Calculated properties

CoPtSi4 [P4/mmm] by r²SCAN -> shear modulus 59.7 GPa, Young's modulus 161 GPa, Poisson ratio 0.35, density 7.20 g/cm³, hydrostatic bulk modulus 178 GPa, universal anisotropy index 0.76
TaSi [Immm, #71] by r²SCAN -> shear modulus 113 GPa, Young's modulus 283 GPa, Poisson ratio 0.25, density 10.6 g/cm³, hydrostatic bulk modulus 182 GPa, universal anisotropy index 0.68
KOs₂O₆ [I4₁22, #98] by r2SCAN+rVV10 -> shear modulus 80 GPa, Young's modulus 199 GPa
Ta3O7F [Cmmm] by r²SCAN -> shear modulus 128 GPa, Young's modulus 330 GPa, Poisson ratio 0.29, density 8.44 g/cm³, hydrostatic bulk modulus 254 GPa, universal anisotropy index 1.8
TmMgGa [P-62m, #189] by r²SCAN -> shear modulus 56.6 GPa, Young's modulus 133 GPa, Poisson ratio 0.17, density 6.74 g/cm³, hydrostatic bulk modulus 67.6 GPa, universal anisotropy index 0.20
La₂CoNi [Amm2, #38] by r²SCAN -> shear modulus 15.6 GPa, Young's modulus 41.5 GPa, Poisson ratio 0.33, density 6.81 g/cm³, hydrostatic bulk modulus 38.8 GPa, universal anisotropy index 0.34
TaMo₂ [Cmcm, #63] by r²SCAN -> shear modulus 113 GPa, Young's modulus 295 GPa, Poisson ratio 0.30, density 12.6 g/cm³, hydrostatic bulk modulus 252 GPa, universal anisotropy index 0.29
Ca₂Ni₄SbAs₃ [P-4m2, #115] by r²SCAN -> shear modulus 34.7 GPa, Young's modulus 93.8 GPa, Poisson ratio 0.35, density 6.44 g/cm³, hydrostatic bulk modulus 104 GPa, universal anisotropy index 0.05
Ca6Pd5Sn [Immm] by r²SCAN -> shear modulus 15.1 GPa, Young's modulus 41.8 GPa, Poisson ratio 0.38, density 5.47 g/cm³, hydrostatic bulk modulus 57.2 GPa, universal anisotropy index 4.5
hcp Tl by r²SCAN -> shear modulus 5.6 GPa, Young's modulus 15.8 GPa, Poisson ratio 0.42, density 11.3 g/cm³, hydrostatic bulk modulus 31.7 GPa, universal anisotropy index 1.4; vs experimental value: shear modulus 2.67 GPa, Young's modulus 7.94 GPa (293 K, annealed), Poisson's ratio 0.45 (polycrystal, 295 K), density 11.8 g/cm³ (hcp, 293 K), bulk modulus 35.9 GPa (hcp)
Cr₃Ti₃Nb₂O₁₆ [P1, #1] by r2SCAN+U -> shear modulus 61.5 GPa, Young's modulus 158 GPa, Poisson ratio 0.28, density 4.44 g/cm³, hydrostatic bulk modulus 119 GPa, universal anisotropy index 0.57
HfVZn₄ [F-43m, #216] by r²SCAN -> shear modulus 75.5 GPa, Young's modulus 187 GPa, Poisson ratio 0.24, density 9.02 g/cm³, hydrostatic bulk modulus 121 GPa, universal anisotropy index 0.00
Tl₂CN₂ [P-1, #2] by r2SCAN+rVV10 -> shear modulus 11 GPa, Young's modulus 28 GPa
Sr2CoN2 [C2/m] by r²SCAN -> shear modulus 30.1 GPa, Young's modulus 77.8 GPa, Poisson ratio 0.29, density 4.90 g/cm³, hydrostatic bulk modulus 58.2 GPa, universal anisotropy index 1.6
ordered CoGa₀.₂₅Al₀.₇₅ [Pmmm, #47] by r²SCAN -> shear modulus 126 GPa, Young's modulus 305 GPa, Poisson ratio 0.21, density 7.01 g/cm³, hydrostatic bulk modulus 175 GPa, universal anisotropy index 0.31
SrMg₈Ir₄ [I4/mmm, #139] by r²SCAN -> shear modulus 29.0 GPa, Young's modulus 78.7 GPa, Poisson ratio 0.36, density 7.20 g/cm³, hydrostatic bulk modulus 91.4 GPa
Ca₂IrZn₃ [R-3m, #166] by r²SCAN -> shear modulus 36.9 GPa, Young's modulus 96.5 GPa, Poisson ratio 0.31, density 7.05 g/cm³, hydrostatic bulk modulus 83.2 GPa, universal anisotropy index 0.68
La₂Au₃Zn₄Ga [P-4m2, #115] by r²SCAN -> shear modulus 17.8 GPa, Young's modulus 50.1 GPa, Poisson ratio 0.41, density 9.75 g/cm³, hydrostatic bulk modulus 90.7 GPa, universal anisotropy index 1.4
Pt₃AgZn₂ [P4/mmm, #123] by r²SCAN -> shear modulus 59.0 GPa, Young's modulus 160 GPa, Poisson ratio 0.36, density 15.4 g/cm³, hydrostatic bulk modulus 184 GPa, universal anisotropy index 1.0
Sr₂AgAu₃Ga₄ [P-4m2, #115] by r²SCAN -> shear modulus 25.9 GPa, Young's modulus 69.6 GPa, Poisson ratio 0.34, density 8.94 g/cm³, hydrostatic bulk modulus 74.3 GPa, universal anisotropy index 0.63
rubidium-intercalated graphite (RbC₈) by r²SCAN -> shear modulus 73.3 GPa, Young's modulus 178 GPa, Poisson ratio 0.22, density 2.51 g/cm³, hydrostatic bulk modulus 43.4 GPa, universal anisotropy index 64
Y₂IrAu [P4/mmm, #123] by r²SCAN -> shear modulus 34.0 GPa, Young's modulus 92.5 GPa, Poisson ratio 0.36, density 10.9 g/cm³, hydrostatic bulk modulus 111 GPa, universal anisotropy index 0.30
C₁₂H₁₆I₃KMnO₁₅ [P1, #1] by r2SCAN+U+rVV10 -> shear modulus 8.8 GPa, Young's modulus 23.4 GPa, Poisson ratio 0.32, density 2.59 g/cm³, hydrostatic bulk modulus 19.7 GPa, universal anisotropy index 2.6
Y4Pt3Zn [Pmm2] by r²SCAN -> shear modulus 31 GPa, Young's modulus 84 GPa